formula	space group	system	theory	remark	result	observed
delta-UO3	-	-	r2SCAN	-	calculated least direct gap with spin-orbit coupling 1.50 eV	UO3 (P21): band gap = 2.17 eV (experimental value quoted from Idriss)
zircon-type ScVO4	I41/amd	O vacancy	r²SCAN with HSE06 band edges	further charges may be stable	transition level above valence band (+1/0) 3.54 eV; transition level below conduction band (+1/0) 0.62 eV	-